DFT results

1. Ag2NiPdO4 (space group P2/m): r2SCAN+U bulk over shear modulus 3.92, longitudinal sound speed 5.16 km/s, transverse sound speed 2.25 km/s, mean sound speed 2.54 km/s, Debye temperature 327 K, minimum lattice thermal conductivity 1.0 W/(m K)
2. BaMgP (space group P4/nmm): r2SCAN+rVV10 (remark: metallic, and in good metals electrons carry most of the heat) bulk over shear modulus 1.76, longitudinal sound speed 3.97 km/s, transverse sound speed 2.26 km/s, mean sound speed 2.51 km/s, Debye temperature 238 K, minimum lattice thermal conductivity 0.48 W/(m K)
3. costibite CoSbS (space group Pmn2<sub>1</sub>): DFT (r2SCAN) bulk over shear modulus 1.39, longitudinal sound speed 5.80 km/s, transverse sound speed 3.52 km/s, mean sound speed 3.89 km/s, Debye temperature 450 K, minimum lattice thermal conductivity 1.1 W/(m K) [measured: CoSbS (orthorhombic Pbca): Debye temperature 426 K (single crystal, calorimetric, heat capacity); CoSbS (phase not stated): longitudinal speed of sound 5878 m/s (ultrasonic), transverse speed of sound 3542 m/s (ultrasonic)]
4. Pt<sub>4</sub>Cu<sub>3</sub>Sb (space group I4/mmm): DFT (r2SCAN) (remark: metallic, and in good metals electrons carry most of the heat) bulk over shear modulus 3.43, longitudinal sound speed 4.25 km/s, transverse sound speed 1.95 km/s, mean sound speed 2.19 km/s, Debye temperature 268 K, minimum lattice thermal conductivity 0.76 W/(m K)
5. Ca<sub>6</sub>MgGa (space group I4/mmm): DFT (r2SCAN) (remark: metallic, and in good metals electrons carry most of the heat) bulk over shear modulus 1.50, longitudinal sound speed 4.67 km/s, transverse sound speed 2.77 km/s, mean sound speed 3.07 km/s, Debye temperature 280 K, minimum lattice thermal conductivity 0.53 W/(m K)
6. Ba<sub>4</sub>SnBi (space group I4<sub>1</sub>/amd): DFT (r2SCAN) (remark: metallic, and in good metals electrons carry most of the heat) bulk over shear modulus 2.20, longitudinal sound speed 2.70 km/s, transverse sound speed 1.44 km/s, mean sound speed 1.60 km/s, Debye temperature 130 K, minimum lattice thermal conductivity 0.23 W/(m K)
7. C<sub>2</sub>H<sub>3</sub>BF<sub>4</sub>LiN (space group P2<sub>1</sub>/c): r2SCAN+rVV10 bulk over shear modulus 1.83, longitudinal sound speed 3.54 km/s, transverse sound speed 1.99 km/s, mean sound speed 2.22 km/s, Debye temperature 299 K, minimum lattice thermal conductivity 0.86 W/(m K)
8. C<sub>10</sub>H<sub>6</sub>N<sub>6</sub>O<sub>3</sub> (space group P-1): r2SCAN+rVV10 bulk over shear modulus 2.79, longitudinal sound speed 3.52 km/s, transverse sound speed 1.74 km/s, mean sound speed 1.95 km/s, Debye temperature 266 K, minimum lattice thermal conductivity 0.82 W/(m K)
9. BaMg4Zn2 (space group Cmmm): DFT (r2SCAN) (remark: metallic, and in good metals electrons carry most of the heat) bulk over shear modulus 2.42, longitudinal sound speed 4.06 km/s, transverse sound speed 2.10 km/s, mean sound speed 2.35 km/s, Debye temperature 239 K, minimum lattice thermal conductivity 0.54 W/(m K)
10. LaV<sub>3</sub>O<sub>9</sub> (space group P2<sub>1</sub>/m): DFT (r2SCAN) bulk over shear modulus 3.47, longitudinal sound speed 4.96 km/s, transverse sound speed 2.26 km/s, mean sound speed 2.55 km/s, Debye temperature 320 K, minimum lattice thermal conductivity 0.94 W/(m K)
11. Ba<sub>2</sub>GaBiP (space group P2<sub>1</sub>/m): r2SCAN+rVV10 (remark: metallic, and in good metals electrons carry most of the heat) bulk over shear modulus 1.92, longitudinal sound speed 2.88 km/s, transverse sound speed 1.60 km/s, mean sound speed 1.78 km/s, Debye temperature 162 K, minimum lattice thermal conductivity 0.32 W/(m K)
12. Ba2Ga7Si (space group P-4m2): DFT (r2SCAN) (remark: metallic, and in good metals electrons carry most of the heat) bulk over shear modulus 1.53, longitudinal sound speed 4.19 km/s, transverse sound speed 2.48 km/s, mean sound speed 2.75 km/s, Debye temperature 291 K, minimum lattice thermal conductivity 0.64 W/(m K)
13. La3NiRh2In2Sn (space group Amm2): DFT (r2SCAN) (remark: metallic, and in good metals electrons carry most of the heat) bulk over shear modulus 2.85, longitudinal sound speed 3.96 km/s, transverse sound speed 1.94 km/s, mean sound speed 2.17 km/s, Debye temperature 228 K, minimum lattice thermal conductivity 0.54 W/(m K)
14. ZrAuZn11 (space group C2/m): DFT (r2SCAN) (remark: metallic, and in good metals electrons carry most of the heat) bulk over shear modulus 1.89, longitudinal sound speed 4.71 km/s, transverse sound speed 2.62 km/s, mean sound speed 2.92 km/s, Debye temperature 352 K, minimum lattice thermal conductivity 0.91 W/(m K)
15. Tl2CeAg2Te4 (space group #12): r2SCAN+rVV10 bulk over shear modulus 2.26, longitudinal sound speed 2.67 km/s, transverse sound speed 1.41 km/s, mean sound speed 1.58 km/s, Debye temperature 151 K, minimum lattice thermal conductivity 0.31 W/(m K)
16. YMg<sub>6</sub>Zr (space group P4/mmm): DFT (r2SCAN) (remark: metallic, and in good metals electrons carry most of the heat) bulk over shear modulus 1.71, longitudinal sound speed 5.48 km/s, transverse sound speed 3.14 km/s, mean sound speed 3.49 km/s, Debye temperature 362 K, minimum lattice thermal conductivity 0.79 W/(m K)